Simulation summary

Within r2SCAN+DMFT at 600 K with a fixed double counting, Hf6NiAl2 [No. 40] is found to have a relative DMFT spectral weight of the magnetic ions at the poorer gap edge (taken as 0 for no gap or a gap set by a wide band) of 0.00 % and an electronic heat capacity coefficient by DMFT of 17.01 mJ/(mol K²).
Within r2SCAN, Ti4GaC2 [No. 63] is found to have a vibrational entropy at 50 K of 4.2 J/(mol K), a vibrational entropy at 100 K of 25.9 J/(mol K), a vibrational entropy at 200 K of 82.6 J/(mol K), a vibrational entropy at 298 K of 133.0 J/(mol K), a vibrational entropy at 600 K of 240.1 J/(mol K) and a vibrational entropy at 1000 K of 325.5 J/(mol K).
Within r2SCAN, Y5NiZn4 [No. 123] is found to have a formation energy relative to the convex hull of 13 meV per atom, an atomisation energy per atom of 3.48 eV atom⁻¹, a Fermi-level density of states of 0.80 per eV per atom, a γ_bare of 18.8 mJ/(mol K²) and a crystallographic density D_x of 5.80 g/cc.
Within r2SCAN, Ba4PtAs [No. 140] is found to have a formation energy relative to the convex hull of 76 meV per atom, an atomisation energy per atom of 3.64 eV atom⁻¹, a Fermi-level density of states of 0.56 per eV per atom, a γ_bare of 7.92 mJ/(mol K²), a crystallographic density D_x of 5.70 g/cc and a spin-orbit-corrected formation energy per atom of -0.843 eV atom⁻¹.
MnPtSb [No. 216] was studied in r2SCAN, where its heat capacity at constant volume (50 K) equals 27.0 J/(mol K), its heat capacity at constant volume (100 K) equals 53.7 J/(mol K), its heat capacity at constant volume (200 K) equals 68.4 J/(mol K), its heat capacity at constant volume (298 K) equals 71.7 J/(mol K), its heat capacity at constant volume (600 K) equals 74.1 J/(mol K) and its heat capacity at constant volume (1000 K) equals 74.7 J/(mol K).
TlCuAsO4 [No. 15] was studied in r2SCAN, where its heat capacity at constant volume (50 K) equals 41.3 J/(mol K), its heat capacity at constant volume (100 K) equals 73.5 J/(mol K), its heat capacity at constant volume (200 K) equals 112.7 J/(mol K), its heat capacity at constant volume (298 K) equals 134.4 J/(mol K), its heat capacity at constant volume (600 K) equals 161.0 J/(mol K) and its heat capacity at constant volume (1000 K) equals 169.4 J/(mol K).
SrFeZr2N4 [No. 63] was studied in r2SCAN, where its formation energy relative to the convex hull equals 0.0 meV per atom, its atomisation energy per atom equals 6.00 eV atom⁻¹, its Fermi-level density of states equals 0.27 per eV per atom, its γ_bare equals 5.12 mJ/(mol K²) and its crystallographic density D_x equals 6.07 g/cc.
GaNbO2 [No. 187] was studied in PET-MAD, harmonic, on a structure that the potential relaxed and DFT didn't, where its ω_upper/ω_lower of the lowest phonon gap (MLIP, 1 if none) equals 1.14, its ZPE (MLIP) equals 62.6 meV per atom and its vibrational entropy at 298 K by a learned potential equals 84.4 J/(mol K).
Within r2SCAN+rVV10, melt-quenched amorphous Sb25Se75 is found to have a vibrational entropy at 300 K of 5.42 k_B per atom and a vibrational zero-point energy of 22.4 meV per atom.
Within r2SCAN, Y3Mg3AgGa2 [P-62m] is found to have a formation energy relative to the convex hull of 0.0 meV per atom, an atomisation energy per atom of 3.41 eV atom⁻¹, a Fermi-level density of states of 0.40 per eV per atom, a γ_bare of 8.55 mJ/(mol K²) and a crystallographic density D_x of 4.76 g/cc.
Within PBEsol+DMFT, YTi3 [No. 194] is found to have a Sommerfeld coefficient of 13.760 mJ/(mol K²).
Within r2SCAN+rVV10, ThTe3 [P21/m] is found to have a vibrational entropy at 50 K of 38.4 J/(mol K), a vibrational entropy at 100 K of 87.6 J/(mol K), a vibrational entropy at 200 K of 150.4 J/(mol K), a vibrational entropy at 298 K of 188.8 J/(mol K), a vibrational entropy at 600 K of 258.0 J/(mol K) and a vibrational entropy at 1000 K of 308.4 J/(mol K).
Co4AgRuAl4 [No. 10] was studied in PBEsol+DMFT, where its Sommerfeld coefficient equals 97.07 mJ/(mol K²).
ScCuAg [No. 129] was studied in r2SCAN, where its formation energy relative to the convex hull equals 19 meV per atom, its atomisation energy per atom equals 3.85 eV atom⁻¹, its Fermi-level density of states equals 0.34 per eV per atom, its γ_bare equals 2.40 mJ/(mol K²) and its crystallographic density D_x equals 7.16 g/cc.
a-Cu74Ti26 was studied in r2SCAN (remark: a learned potential made the glass; some cells are partly ordered), where its vibrational entropy at 300 K equals 3.97 k_B per atom and its vibrational zero-point energy equals 32.1 meV per atom.
Within r2SCAN, CuV2O6 [P-1] is found to have a heat capacity at constant volume (50 K) of 25.2 J/(mol K), a heat capacity at constant volume (100 K) of 66.6 J/(mol K), a heat capacity at constant volume (200 K) of 127.8 J/(mol K), a heat capacity at constant volume (298 K) of 162.0 J/(mol K), a heat capacity at constant volume (600 K) of 202.5 J/(mol K) and a heat capacity at constant volume (1000 K) of 216.0 J/(mol K). Measurements on it find a heat capacity of 175.1 J/(mol K) (powder, 320 K, DSC).
Ge3O4 [No. 135] was studied in r2SCAN, where its vibrational entropy at 50 K equals 9.8 J/(mol K), its vibrational entropy at 100 K equals 35.0 J/(mol K), its vibrational entropy at 200 K equals 91.0 J/(mol K), its vibrational entropy at 298 K equals 139.3 J/(mol K), its vibrational entropy at 600 K equals 245.0 J/(mol K) and its vibrational entropy at 1000 K equals 330.4 J/(mol K).
LaNi [Cmcm] was studied in PBEsol+DMFT, where its Sommerfeld coefficient equals 4.114 mJ/(mol K²). Experiment gives LaNi (Cmcm) a Sommerfeld coefficient of 5 mJ/(mol K²).
Within PBEsol+DMFT, Ti3Te2 [No. 139] (cell parameters taken from Hf3Te2) is found to have a Sommerfeld coefficient of 15.450 mJ/(mol K²).
Within r2SCAN, Sc3HfZr2N6 [No. 12] is found to have a formation energy relative to the convex hull of 9 meV per atom, an atomisation energy per atom of 6.98 eV atom⁻¹, a Fermi-level density of states of 0.24 per eV per atom, a γ_bare of 6.7 mJ/(mol K²), a crystallographic density D_x of 6.90 g/cc and a spin-orbit-corrected formation energy per atom of -2.100 eV atom⁻¹.
V3W3Sn2 [No. 155] was studied in r2SCAN, where its formation energy relative to the convex hull equals 145 meV per atom, its atomisation energy per atom equals 5.52 eV atom⁻¹, its Fermi-level density of states equals 0.44 per eV per atom, its γ_bare equals 8.32 mJ/(mol K²), its crystallographic density D_x equals 12.4 g/cc and its spin-orbit-corrected formation energy per atom equals 0.047 eV atom⁻¹.
Within PBEsol+DMFT, HfNbCPb [No. 164] is found to have a Sommerfeld coefficient of 3.788 mJ/(mol K²).
Ti6N [No. 162] was studied in PBEsol+DMFT, where its Sommerfeld coefficient equals 19.411 mJ/(mol K²).
ZrOTe [No. 129] was studied in r2SCAN+rVV10, harmonic, at constant volume, where its harmonic heat capacity C_V at 298 K (r2SCAN) equals 64.8 J/(mol K).